Calculated properties

| Compound | Space group | System | Functional | Result | lab value |
|---|---|---|---|---|---|
| CaRhPdGe₂ | I4̄m2, No. 119 | - | r2SCAN | width of the hyperbolic range of photon energy 0.00 eV; chroma C* 12; lightness L* 75; redness a* -1; yellowness b* 12; least plasma energy over polarisations 4.16 eV | - |
| BaGaON | P2₁, No. 4 | non-spin-polarized | r2SCAN | density 5.92 g/cm³; cohesive energy 4.65 eV/atom | - |
| La₂YMnO₆ | P2₁/c, No. 14 | - | r2SCAN | volume 14.0 Å³ per atom | - |
| Li₂TiO₃ | C2/c, No. 15 | - | r2SCAN | energy above competing phases 6 meV/atom | - |
| PtCuAl2 | P3m1 | - | r2SCAN | density of states within about 0.2 eV of the Fermi level 0.318 states/eV per atom; shear modulus (Hill average) 47.31 GPa; Young's modulus (Hill average) 127.5 GPa; elastic constant C11 189.4 GPa; elastic constant C12 108.9 GPa; elastic constant C13 99.09 GPa | - |
| FeCoPtNi | R3m | - | PBE | density of states within about 0.4 eV of the Fermi level 1.215 states/eV per atom; spin polarisation near the Fermi level -64.50 %; largest spin moment on one atom 2.764 μB | - |
| zinc-blende InSb | F-43m | - | PET-OMAD-S (machine-learned potential) | Poisson's ratio (Hill average) 0.292; longitudinal speed of sound in a polycrystal 3.751 km/s; transverse speed of sound in a polycrystal 2.032 km/s; elastic Debye temperature 207.2 K | Poisson's ratio 0.298 (isotropic average of measured elastic constants), longitudinal speed of sound 3.7 km/s, transverse speed of sound 1.91 km/s (293 K), Debye temperature 206 K (calorimetric, limit T to 0 K) |
| CoO | P63/mmc | - | r2SCAN+U | energy of formation -1.13 eV per atom | CoO (cubic, Fm-3m): formation enthalpy -239.3 kJ/mol (298 K) |
| ZrSiC₂ | R3m, No. 160 | under 5 GPa pressure | r2SCAN | volume 13.0 Å³ per atom | - |
| Rb₂MgPdF₆ | I4/mmm, No. 139 | - | r2SCAN+rVV10 | net moment 0.00 μB per atom | - |
| Ti2CTe2 | I4/mmm | sheet, 1 layer | LDA | cleavage energy 0.28 J/m² | - |
| BiPt₃Se₅ | P31m, No. 157 | - | r2SCAN | share of Se p in the states at the Fermi level 58 % | - |
| Ca₂Ni₆In(0 0 1) slab | I4₁/amd, No. 141 | - | r2SCAN | surface energy 1.22 J/m² | - |
| AgSbTeO₆ | P312, No. 149 | - | r2SCAN | density 6.07 g/cm³; energy above competing phases -23 meV/atom; cohesive energy 3.82 eV/atom | - |
| W2B2O9 | Cmm2 | - | HSE06 | theoretical least direct gap 4.06 eV | - |
| wurtzite ZnO | P6₃mc, No. 186 | - | PBEsol on HSE06 bands + SOC | electron mobility at 300 K (mean over directions) 300.4 cm²/(V s); electron mobility at 300 K (in the basal plane) 322.0 cm²/(V s); electron mobility at 300 K (along c) 257.2 cm²/(V s) | electron mobility 200 cm²/(V s) (wurtzite, bulk), electron mobility 150 cm²/(V s) (wurtzite, single crystal, in the basal plane, 300 K, Hall mobility), electron mobility 96 cm²/(V s) (hexagonal, single crystal, 6.6e+17 carriers per cm³, along c, Hall mobility, hydrothermal, n-type) |
| EuBi₃ | Pm3̄m, No. 221 | - | r2SCAN | largest atomic moment 6.90 μB; magnetisation 0.00 T; size of the spin polarisation at Fermi level 0.0 %; lead of parallel spins over the best other order -15 meV per magnetic atom | - |
| MgTe with 45% ZnTe, doped with 10^17.35 cm⁻³ Li, grown at 1000 °C with anion share 1 | - | - | r2SCAN | log10 of the compensating charge per cm³ 15.46; supersaturation -1.14 eV | - |
| BaMgSi | P4/nmm, No. 129 | - | r2SCAN | density 3.70 g/cm³; energy above competing phases -98 meV/atom; cohesive energy 3.28 eV/atom; states at Fermi level 0.08 per eV per atom | density 3.81 g/cm³ (anti-PbFCl type, directly measured density) |
| HgF | I4/mmm, No. 139 | - | r2SCAN | theoretical Kane energy of the transition across the least direct gap 5.97 eV | - |
| TlAlO2 | R32 | - | a calculation of effective masses (r2SCAN on HSE06's structure, without spin-orbit coupling) | hole mass in the lightest direction 1.08 mₑ; hole mass in the heaviest direction 1.65 mₑ; holes' distance to the next band at their edge 0.94 eV; electrons' least distance to the next band, among the states near their edge 1.27 eV; holes' least distance to the next band, among the states near their edge 0.78 eV | - |
| zinc-blende CdS | F-43m | +3% biaxial strain in the (001) plane | PET-OMAD-S (machine-learned potential) | volume 25.0 Å³ per atom | unstrained CdS (F-43m): volume 24.81 Å³/atom (diffraction) |
| MgZnSn | F4̄3m, No. 216 | - | TPSS | energy of formation -0.09 eV per atom | - |
| Cs₂K₄S₃ | P6₃22, No. 182 | - | r2SCAN | net moment 0.00 μB per atom | - |